DFT results

## Tl₂MnGeTe₄ (I4̄2m, No. 121)
r2SCAN+rVV10 results
computed band gap: 0.55 eV

## HgZn4Se2Te3 (R3m), (11-20) surface, 4.2 Å film
HSE06 hybrid DFT results
mean distance to the nearest neighbour: 2.509 Å
distance between the film's outermost nuclei: 3.150 Å
shortest distance between two atoms: 2.382 Å

## tetragonal GeO₂(100)/cubic LiF(100) junction, lattice match 2
r2SCAN+rVV10 with HSE06 band edges results
valence offset (film less substrate): -0.222 eV
conduction offset (film less substrate): -8.32 eV

## PbSb2O6-type CaSb₂O₆, at a temperature of 600 K
r2SCAN meta-GGA results
median speed (heat carriers along the worst direction): 1.7 km/s
median lifetime (heat carriers along the worst direction): 7.3 ps

## ordered CdGe₀.₅Si₀.₅P₂ (I4̄, No. 82), Cd-site vacancy (VCd), Wyckoff 2c, x = 0, y = 0.5, z = 0.25
r2SCAN with HSE06 band edges results
remark: further charges may be stable
transition level above valence band (+4/+2): 0.04 eV
transition level below conduction band (+4/+2): 2.05 eV
transition level above valence band (+2/-2): 0.39 eV
transition level below conduction band (+2/-2): 1.70 eV

## ZrIr₆Si₄ (P6̄m2, No. 187)
r2SCAN meta-GGA results
unscreened plasma energy of free electrons: 2.57 eV
least unscreened plasma energy over polarisations: 2.35 eV
sunlight absorbed by an opaque piece: 51 %
daylight through a 10 nm film: 22 %
mean interband ε2 from 800 to 2500 nm: 23

## InP/In0.3125Ga0.6875As on InP(001)
HSE06 + spin-orbit coupling results
electron barrier from the first layer into the second: -0.281 eV
hole barrier from the first layer into the second: -0.515 eV
computed first layer's gap: 1.384 eV
computed second layer's gap: 0.589 eV

## Nb₄NiGe (P4/mcc, No. 124)
r2SCAN meta-GGA results
density: 8.52 g/cm³
energy above competing phases: 38 meV/atom
cohesive energy: 6.01 eV/atom
states at Fermi level: 0.89 per eV per atom

## Pd6AuIn8 (R-3)
r2SCAN meta-GGA results
bulk modulus: 108 GPa

## ordered Sc₀.₆Al₀.₄N (R3̄m, No. 166)
r2SCAN meta-GGA results
formation energy: -1.81 eV/atom

## junction between β-Ga₁.₇₅Al₀.₂₅O₃ and β-In₀.₅Al₁.₅O₃ grown on β-Ga₂O₃(001)
a dielectric-dependent hybrid + spin-orbit coupling results
electron barrier from the first layer into the second: 0.585 eV
computed first layer's gap: 5.23 eV
computed second layer's gap: 6.11 eV

## ordered Mg₀.₅Cd₀.₅Te₀.₅Se₀.₅ (R3m, No. 160)
r2SCAN+rVV10 results
rms displacement along one axis at 298 K (Mg): 0.135 Å
rms displacement along one axis at 298 K (Cd): 0.153 Å
rms displacement along one axis at 298 K (Te): 0.135 Å
rms displacement along one axis at 298 K (Se): 0.125 Å

## MnNi₆Zn (P4/mmm, No. 123), j: 0.2, double counting: fixed, bands: pbesol, kelvin: 600
PBEsol+DMFT at 600 K with J = 0.2 eV and a fixed double counting results
magnetic ions' share of the states at the poorer edge of the gap by DMFT, taken as 0 if there is no gap or a wide band sets it: 0.00 %

## Mg₃Al₁₄O₂₄ (P3̄m1, No. 164)
a hybrid's calculation of manganese's light (HSE06 ΔSCF on r2SCAN+U's structure, scaled to measurement) results
energy of Mn²⁺'s emission: 2.34 eV

## orthorhombic NdFeO₃
the RPA on the spins' coupling (on r2SCAN+U's orbitals) results
lead of parallel spins by the RPA: -191 meV per magnetic atom
coupling across one anion by the RPA: -31.9 meV

## ordered Sc₃AsTe₁.₅Se₀.₅ (C2/m, No. 12)
r2SCAN meta-GGA results
nearest neighbours (Sc–As): 2.66 Å
nearest neighbours (Sc–Se): 2.73 Å
nearest neighbours (Sc–Te): 2.96 Å